DFT results

1. NiPd5Pt2 (I4/mmm): r2SCAN average volume per atom 15 A^3/atom
2. NH4B5O6(OH)4·2H2O (Aea2): r2SCAN+rVV10 average volume per atom 9 A^3/atom; vs expt.: volume 9.50 Å³/atom (93 K, diffraction)
3. Li2MgSb2Te3Ti3 (R3m): r2SCAN average volume per atom 23 A^3/atom
4. N6Sc5Y (P-3m1): r2SCAN average volume per atom 12 A^3/atom